With r²SCAN+rVV10, we obtain for Fm-3m MgSe(100) on F-43m GaAs(110) a work per unit area to separate the interface into two free surfaces of 0.563 J/m², a shortest distance across the interface of 2.66 Å and an interfacial dipole energy of -0.923 eV. With r²SCAN+rVV10 with HSE06 band edges, we obtain for a cadmium-site vacancy in wurtzite CdSe (remark: further charges may be stable) a zero-phonon transition energy for electron capture by the q = -1 defect of 0.75 eV, a reorganisation energy λ for electron capture by a centre of charge -1 of 0.40 eV, an average phonon energy for electron capture in charge state -1 of 13 meV, a Huang–Rhys factor (lower bound) for electron capture in the -1 charge state of 30.9, a classical barrier for electron capture by multiphonon emission at a center of charge -1 of 0.08 eV and a PL peak position for radiative electron capture by the -1 charge state of 0.35 eV. With r²SCAN+rVV10, we obtain for Ga2SeS2 (space group I41md) (remark: without LO-TO splitting) an ω_max(Γ) of 402 1/cm. With r²SCAN+U, we obtain for Cr2 F1 O3 (space group Imma) a mean Bader charge on chromium atoms of 2.02 e, a mean Bader charge on oxygen atoms of -1.10 e and a mean Bader charge on fluorine atoms of -0.73 e. With HSE06, we obtain for orthorhombic LaGaO3 (space group Pnma) a theoretical min. direct gap of 5.52 eV. Experimentally, LaGaO3 (Pnma) has a band gap of 4.4 eV. Calculations on P2 Pd3 S8 (space group P-3m1) with r²SCAN+rVV10 yield a G of 10.7 GPa, a modulus of elasticity of 27.1 GPa, a Poisson's ratio ν of 0.26, a mass per unit volume of 3.57 g/cm^3, a K of 18.8 GPa and a universal anisotropy of 0.62. Measurements on P2 Pd3 S8 (P-3m1) find a bulk modulus of 17 GPa (powder, synchrotron XRD in a diamond anvil cell). Calculations on Pd1 Sb2 Y2 (space group P6_3mc) with r²SCAN+rVV10 yield a PDOS(EF) of yttrium 4d orbitals per eV per atom of Y of 0.13, a PDOS(EF) of palladium 4d orbitals per eV per atom of Pd of 0.056, a PDOS(EF) of antimony 5s orbitals per eV per atom of Sb of 0.001 and a PDOS(EF) of antimony 5p orbitals per eV per atom of Sb of 0.035. With r²SCAN+D3(BJ)-ATM, we obtain for a neutral oxygen-site vacancy in a sheet of Br1 H3 O1 (35-atom cell, from the pure elements) a formation enthalpy of 4.66 eV. Calculations on platinum substitution for cobalt at the CoSi2(001)/Si(001) interface with half an atomic plane of Co (1.69×10¹⁴ per cm²) with r2SCAN (remark: the contact is strongly strained; an idealized interface; this method failed its lab check) yield a substitutional impurity energy in the bulk of the silicon, referenced to the principal interfacial site of 1.94 eV, an E(Co site, 1st atomic layer of CoSi2) − E(main interface site) of 0.00 eV, a ΔE vs. main interface site (Co site, 3rd atomic layer of CoSi2) of 0.26 eV and a site energy when replacing cobalt in the interior of CoSi2, with the main interface site taken as zero of 0.17 eV. Calculations on a complex of nitrogen on a lattice site and phosphorus on a lattice site in Ge with r2SCAN yield an association energy for N_{Ge}^{-1} + P_{Ge}^{+1} ⇌ (N_{Ge}-P_{Ge})^{0} (> 0 is attractive) of 1.08 eV. With r²SCAN+rVV10, we obtain for melt-quenched amorphous silicon aluminum oxynitride (Al/(Si+Al) = 0.25, N/(N+O) = 0.51) (remark: a learned potential made the glass) a dens. of 2.87 g/cm^3. Calculations on Nb10AgAu (space group C2/m) with r2SCAN yield a lowest Γ-point phonon frequency excluding acoustic modes (imaginary reported as negative) of 27.25 1/cm. Calculations on Cr1 Pt14 W1 (space group P4/mmm) with r2SCAN yield a PDOS(EF) of tungsten 5d orbitals per eV per atom of W of 0.78, a PDOS(EF) of chromium 3d orbitals per eV per atom of Cr of 0.90 and a PDOS(EF) of platinum 5d orbitals per eV per atom of Pt of 0.89. With PBEsol, we obtain for Al1 Hf1 Nb1 (space group Imma) (remark: without LO-TO splitting) an ω_max(Γ) of 465 1/cm. With r2SCAN, we obtain for ZrPd5Sn (space group P4/mmm) a N(EF) with SOC of 0.25 per eV per atom. Calculations on Ba1 O5 Pt1 Y2 (space group P4/mbm) with r2SCAN yield a barium phonon band centre of 99 1/cm, an yttrium phonon band centre of 184 1/cm, a platinum phonon band centre of 159 1/cm and an oxygen phonon band centre of 388 1/cm. With PBEsol, we obtain for the (71-1) surface of ZrPt5Al (space group C2/m) a workfunction of 5.13 eV. With r²SCAN+rVV10, we obtain for As2 Ba3 (space group R-3c) an EFG tensor eigenvalue Vzz for Ba of 14.8 ×10²¹ V/m², a Ba quadrupolar asymmetry parameter ηQ of 0.32, a Ba quadrupolar coupling magnitude of 84.3 MHz, a highest-frequency Ba NQR line of 42.8 MHz, an EFG tensor eigenvalue Vzz for As of 1.82 ×10²¹ V/m² and an As quadrupolar asymmetry parameter ηQ of 0.00. Calculations on CdSnZn2Te4 (space group C2/m) (+3% biaxial strain in the (010) plane, other dimensions held) with r2SCAN yield a lowest Γ-point phonon frequency excluding acoustic modes (imaginary reported as negative) of -60.04 1/cm. With r²SCAN+rVV10, we obtain for Ba2 Cr1 S3 (space group Pnma) (remark: without LO-TO splitting) an ω_max(Γ) of 318 1/cm. Calculations on the (10-1) surface of K4ZnSeS2 (space group P-1) with r2SCAN yield a specific surface energy of 0.25 J/m². With r²SCAN with HSE06 band edges, we obtain for F on O's site in Ag2SO3 (space group P21/c) (site 4e at 0.35 0.22 0.78) an unpaired-electron count n_unp at a net charge of +1 of 0.00, an unpaired-electron count n_unp at a net charge of 0 of 1 and an unpaired-electron count n_unp at a net charge of -1 of 0.00. Calculations on the Cd4 S1 Te3(110) surface (space group Pmn2_1) (terminated by Te over Cd and Te) with r²SCAN+rVV10 yield a specific surface energy of 0.36 J/m². Calculations on Mo1 Se1 Te1 (space group R3m) with r2SCAN yield a refractive index n⊥ for polarisation normal to c of 4.236 and a refractive index for light polarized along the c axis of 2.801.